Simulation summary

Calculations on the intermetallic Hf2Pd(100) surface (I4/mmm) (d_slab = 6.5 Å) with PBEsol yield a mean distance to the nearest neighbour of 2.720 Å, a distance between the film's outermost nuclei of 4.764 Å and a shortest distance between two atoms of 2.704 Å.
With PBE, we obtain for A15 Mo3Ge (remark: doubtful) a density of states within about 0.2 eV of the Fermi level of 0.442 states/eV per atom.
With r²SCAN+rVV10 with independent particles and HSE06's gap, we obtain for InBr (Cmcm) an electronic permittivity by independent particles of 7.40, a spread of the onset of absorption between polarisations of 0.71 eV, a limiting solar efficiency of a film 500 nm thick of 18.1 % and an absorption coefficient at 589 nm of 4.54 per μm. Measurements on InBr (Cmcm) find an electronic permittivity of 6.5.
With r²SCAN+rVV10, we obtain for NbSbS2 (P6_3/mmc) a density of 5.58 g/cm³, an energy above competing phases of 22 meV/atom, a cohesive energy of 4.85 eV/atom and a states at Fermi level of 0.17 per eV per atom.
With r²SCAN+rVV10, we obtain for AuPH2 (I-42d) a net magnetic moment of 0.00 μB per atom.
Calculations on potassium nickel chromium fluoride (KNi2CrF8) (C2/m) with r²SCAN+U+rVV10 (remark: the magnetic order is undecided) yield a largest atomic moment of 2.40 μB, a magnetisation of 0.07 T and a lead of parallel spins over the best other order of -4 meV per magnetic atom.
Calculations on B2 LaHg with PBEsol yield a volume of 28.3 Å³ per atom. In the lab, LaHg (Pm-3m) shows a volume of 28.85 Å³/atom (diffraction).
Calculations on TiSiC2 (R3m) (+1% (0001) biaxial strain) with PBEsol yield a strain normal to the (0001) plane of -0.552 %.
With PBEsol, we obtain for niningerite (MgS) (under 15 GPa) a mean electron effective mass of 0.35 electron masses.
Calculations on omega-phase Ti (-1.5% (0001) biaxial strain) with PBEsol (remark: without LO-TO splitting) yield a highest zone-center phonon frequency of 227 cm⁻¹.
Calculations on intermetallic CaAu2 (P6/mmm) with r²SCAN+rVV10 yield a density of 10.91 g/cm³, an energy above competing phases of 20 meV/atom, a cohesive energy of 3.98 eV/atom and a states at Fermi level of 0.31 per eV per atom.
Calculations on zinc oxide (ZnO) (P4/mmm) (-2% (001) biaxial strain) with LDA yield a theoretical band gap of 0.00 eV. When unstrained ZnO (hexagonal, P63mc) is measured, the band gap is 3.35 eV.
Calculations on B2 YCd (Pm-3m) with r²SCAN yield a width of the hyperbolic range of photon energy of 0.00 eV, a chroma C* of 3, a lightness L* of 75, a redness a* of -1, a yellowness b* of 2 and a least plasma energy over polarisations of 4.35 eV.
Calculations on Ni3VS4 (P-43m) with PBE yield a volume of 18.4 Å³ per atom.
With HSE06@PBE, we obtain for MgZnSSe (Pmm2) a theoretical smallest direct gap of 3.099 eV.
With r²SCAN, from the optical spectrum, we obtain for zirconium antimonide (Zr2Sb) (I4/mmm) a plasma energy of the free electrons of 3.65 eV.
With HSE06, we obtain for HgGeTe5 (I-4) a theoretical band gap of 0.86 eV.
Calculations on cesium chromium fluoride (CsCr2F6) (P-1) with a test of r²SCAN+U's magnetic order (no splitting calculated) yield a mean altermagnetic splitting in HSE06 of 0.000 eV.
With SevenNet-0+D3(BJ) (machine-learned potential), we obtain for a sheet of InGaS2 (R3m) (4 layers) a cleavage energy of 0.29 J/m².
Calculations on rock-salt BaS (+0.75% (111) biaxial strain) with PBE0 yield a theoretical smallest direct gap of 4.144 eV. When unstrained BaS (NaCl structure, Fm-3m) is measured, the smallest direct gap is 3.94 eV (2 K, at X).
Calculations on Hg3SiO2F6 (P-3m1) with HSE06+D3 yield a theoretical band gap of 3.73 eV.
Calculations on wurtzite SiC (under 10 GPa) with PBE0 yield a theoretical smallest direct gap of 5.958 eV. As measured, SiC (cubic, F-43m) at ambient pressure has a smallest direct gap of 6.0 eV (300 K).
With PBE, we obtain for Sc2NiB6 (P2/m) a shear modulus of 153 GPa and a Young's modulus of 367 GPa.
Calculations on GdTe2O5Cl (I4/mmm) with r²SCAN+rVV10 yield a formation energy of -1.94 eV per atom.